First-principles data

BaSnI₄ (space group C2/m, #12)
functional: G0W0 from r2SCAN
theoretical E_g^QP (G₀W₀): 3.57 eV

BiHgSbS₄ (space group Cm, #8)
functional: HSE06
theoretical smallest direct gap: 1.52 eV

Zn5SSe3Te (space group Imm2), +0.8% biaxial strain in the (001) plane
functional: PET-OMAD-S (machine-learned potential)
atomic volume: 22.9 A^3/atom

LiGe (space group P4/mmm)
functional: PBEsol with the coupling to phonons
Sommerfeld coefficient: 2.23 mJ/(mol K²)

D022 niobium trialuminide, uniaxial strain ∥ [110]: +2%, transverse dimensions constant
functional: PBEsol
mean nearest-neighbor separation: 2.704 Å
d_min(Al–first shell): 2.704 Å
maximum first-shell Al–neighbour separation r_max: 2.884 Å

RbCoAlAs₂ (space group P4₂/mmc, #131)
functional: r2SCAN linear response, Monte Carlo
antiferromagnetic ordering temperature T_N from linear-response exchange parameters: 268 K

ordered In₀.₅Ga₀.₅N (space group P4̄m2, #115), (110) plane strained biaxially by -1%
functional: HSE06@PBE
theoretical band gap: 1.34 eV
lab value: In0.5Ga0.5N (alloy, wurtzite, P63mc): band gap = 1.75 eV (film, 295 K, optical absorption)

HfTiS2Se2 (space group P2/m), sheet, 2 layers
functional: rVV10
cleavage energy: 0.41 J/m2

Mg3Sb2 (space group P-3m1)
functional: PBEsol
remark: without LO-TO splitting
highest optical phonon frequency at Γ: 246 1/cm

BaCo2As2 (space group I4/mmm), (101) surface, 7.3 Å film
functional: PBEsol
remark: doubtful
maximum spin magnetic moment on a single atom: 0.000 Bohr magnetons

TaWSi (space group P6̄2m, #189)
functional: PBE
magnetic moment per atom: 0.00 μB per atom

Na₁₀Be₄Si₄O₁₇ (space group P4̄3m, #215)
functional: HSE06
theoretical band gap: 5.88 eV